First-principles data

Q: What does HSE06 + spin-orbit coupling give for electrons in the conduction band of CuAu-ordered GaSb0.5As0.5 (space group P-4m2)?
A: The Seebeck coefficient at 300 K and a carrier concentration of 1e+18 cm⁻³ is -178 uV/K, the Seebeck coefficient at 300 K and a carrier concentration of 1e+19 cm⁻³ is -112 uV/K and the Seebeck coefficient at 300 K and a carrier concentration of 1e+20 cm⁻³ is -43 uV/K.

Task: estimate the r²SCAN+rVV10 with HSE06 band edges result for Mn_Zn in tetragonal AgZn2AlTe4 (space group I-42m).
Answer: number of unpaired spins in charge state 0 5

Task: estimate the PBEsol result for tetragonal NbRh2Zn (space group I4/mmm).
Answer: mean density of states in a window of roughly ±0.2 eV centred on EF 0.380 states/eV per atom, mean Fermi speed 5.699 10⁵ m/s, arithmetic mean of the Voigt and Reuss shear moduli 83.17 GPa, modulus of elasticity (Hill average) 223.0 GPa, c11 291.5 GPa and c12 188.4 GPa

Task: estimate the r2SCAN result for cubic NpAs (space group Fm-3m).
Answer: site-projected magnetic moment of Np 3.64 Bohr magnetons and site-projected magnetic moment of As -0.12 Bohr magnetons
Measurements on it find an ordered moment of 2.5 μB (NaCl type, for Np).

Task: estimate the r2SCAN result for CaRhPtGa2 (space group P4/nmm).
Answer: free-carrier plasma frequency 4.59 eV, root mean square (RMS) electron velocity on the Fermi surface 6.30 ×10⁵ m/s, ρ·λ 15.3 ×10⁻¹⁶ Ω m², ωp,min 3.53 eV, highest plasma frequency ωp in any direction 5.03 eV and electrical resistivity times electron mean free path (ρ·λ) for transport along the best axis 12.7 ×10⁻¹⁶ Ω m²

Q: What does r2SCAN give for palmierite-type K2Sr(SO4)2?
A: The volume is 13.8 Å^3/atom.

Task: estimate the vdW-DF3-opt1 result for tetragonal Cu2InAlS4(100) surface (space group I-42m) (13.5 Å thin film).
Answer: calculated direct band gap 0.796 eV

Q: What does r2SCAN give for β′-MoO3?
A: The volume is 13.4 Å^3/atom.
As measured, it has a volume of 13.18 Å³/atom (diffraction).

Task: estimate the r²SCAN + spin-orbit coupling result for K4PaTa3O12 (space group Im-3m).
Answer: spin-orbit split-off energy 0.019 eV, spin-splitting energy ΔE (VB) 0.00 meV, valence-band spin-splitting coefficient α 0.00 eV Å, spin splitting of the conduction band 0.00 meV and CB spin-splitting coefficient α 0.00 eV Å

Q: What does r2SCAN give for monoclinic InGaSbAs (space group Cm) (at p = 0.5 GPa)?
A: The first-shell Ga bond distance (max.) is 2.711 angstrom and the volume change is -0.903 %.

Task: estimate the LAK result for orthorhombic GaB4As5(100) surface (space group Imm2) (3.5 Å thin film).
Answer: calculated Eg 1.68 eV

Task: estimate the r2SCAN result for orthorhombic Gd2InSbO7 (space group Imma).
Answer: abs(m_spin) on Gd (SOC) 6.82 Bohr magnetons

Task: estimate the r²SCAN with HSE06 band edges result for Va_As in monoclinic Hg2(AsO4)F (space group C2/c) (remark: further charges may be stable).
Answer: number of unpaired spins in charge state +3 0.00, number of unpaired spins in charge state +2 1, number of unpaired spins in charge state 0 1, number of unpaired spins in charge state -1 0.00 and number of unpaired spins in charge state -2 1

Q: What does r2SCAN give for hexagonal YbHg2 (space group P6/mmm)?
A: The mean atoms-in-molecules (AIM) charge on Yb is 1.40 e and the mean atoms-in-molecules (AIM) charge on Hg is -0.70 e.

Q: What does HSE06 give for orthorhombic ordered InAs0.25P0.75(010) surface (space group Amm2) (terminated by In2AsP over In2P2, from the bulk band edges)?
A: The VBM depth below vacuum is 5.45 eV.

Task: estimate the LDA result for orthorhombic Cs3AgGe4 (space group Pmmn).
Answer: electron band mass 0.81 mₑ

Task: estimate the PBEsol result for tetragonal Mn2PbAl (space group P4/mmm) (remark: doubtful: the cells may differ in a second way, such as a distortion that only some of them made, so their differences needn't come from the stated change).
Answer: magnetic moment per atom 1.47 μB per atom

Q: What does HSE06 give for orthorhombic Ti2ZrC3 (space group Immm)?
A: The calculated Eg is 0.00 eV.

Task: estimate the HSE06 + spin-orbit coupling result for the In0.0625Ga0.9375As0.5625Sb0.4375/Al0.4375Ga0.5625As0.25Sb0.75 heterojunction (substrate: InP(001)).
Answer: band offset CBM(Al0.4375Ga0.5625As0.25Sb0.75) − CBM(In0.0625Ga0.9375As0.5625Sb0.4375) 0.582 eV, band offset VBM(In0.0625Ga0.9375As0.5625Sb0.4375) − VBM(Al0.4375Ga0.5625As0.25Sb0.75) -0.076 eV, calculated band gap of In0.0625Ga0.9375As0.5625Sb0.4375 0.648 eV and calculated band gap of Al0.4375Ga0.5625As0.25Sb0.75 1.155 eV

Q: What does r2SCAN give for orthorhombic TaGa (space group Cmcm)?
A: The volume is 16.2 Å^3/atom.

Task: estimate the HSE06 result for trigonal YbAs2O6 (space group P-31m).
Answer: calculated Eg 0.42 eV

Q: What does r2SCAN give for Li3Y(BO3)2 (space group P21/c)?
A: The Froehlich coupling parameter of the electron polaron is 2.61, the conduction-band polaron binding energy is 197 meV, the effective mass of the electron polaron is 1.1 mₑ, the Fröhlich coupling constant α for holes is 6.43 and the mean LO phonon frequency ωLO is 73 meV.

Task: estimate the r2SCAN result for tetragonal Y3Rh2Sn (space group P4/mmm).
Answer: Fermi-level DOS projected onto Y 4d orbitals (per eV per Y atom) 0.42, Fermi-level DOS projected onto Rh 4d orbitals (per eV per Rh atom) 0.34, Fermi-level DOS projected onto Sn 5s orbitals (per eV per Sn atom) 0.037 and Fermi-level DOS projected onto Sn 5p orbitals (per eV per Sn atom) 0.29

Task: estimate the LDA result for orthorhombic Sc2MnNi3 (space group Cmmm) (uniaxially strained by +0.8% along [001]).
Answer: mean density of states in a window of roughly ±0.2 eV centred on EF 0.743 states/eV per atom, spin polarization around the Fermi energy -26.45 % and maximum atom-resolved spin moment 3.236 Bohr magnetons

Task: estimate the r²SCAN+rVV10 result for C12H12CoS (space group C2).
Answer: heat of formation -0.01 eV atom⁻¹

Task: estimate the r2SCAN result for orthorhombic Ag2CdGeS4 (space group Pna2_1) (remark: signs depend on the cell's orientation).
Answer: ionic contribution to the Pockels coefficient r33 1.80 pm/V, ionic contribution to the Pockels coefficient r13 -1.27 pm/V, ionic contribution to the Pockels coefficient r23 -1.22 pm/V, ionic contribution to the Pockels coefficient r51 -0.93 pm/V and ionic contribution to the Pockels coefficient r42 -0.94 pm/V

Task: estimate the r²SCAN+rVV10 with HSE06 band edges result for monolayer ZrS3 on TiS2 (remark: this method failed a lab check: a barrier's change between two contacts, against spectra).
Answer: Schottky barrier to the conduction band 1.151 eV and Schottky barrier to the valence band 0.873 eV

Q: What does PBEsol give for orthorhombic BaMgF4 (space group Cmcm)?
A: The volume is 14.2 Å^3/atom.
In the lab, BaMgF4 (Cmc21) shows a volume of 14.50 Å³/atom (200 K, diffraction).

Task: estimate the r2SCAN result for tetragonal CrFeRh2 (space group I-4m2).
Answer: Fermi-level DOS projected onto Cr 3d orbitals (per eV per Cr atom) 0.79, Fermi-level DOS projected onto Fe 3d orbitals (per eV per Fe atom) 0.48 and Fermi-level DOS projected onto Rh 4d orbitals (per eV per Rh atom) 0.76

Q: What does r2SCAN give for CrTi3(PO4)6 (space group R3)?
A: The lattice thermal conductivity along the most conductive direction at 300 K (BTE, r2SCAN) is 1.39 W/m·K.

Q: What does r2SCAN give for orthorhombic Hf2PdC (space group Cmcm)?
A: The heat of formation is -0.86 eV atom⁻¹.

Q: What does r²SCAN+rVV10 give for the HfC (100) (Fm-3m)/Lu2Si2O7 (110) (C2/m) interface (remark: this method failed a lab check: work of separation)?
A: The work of interfacial separation is 1.52 J m⁻².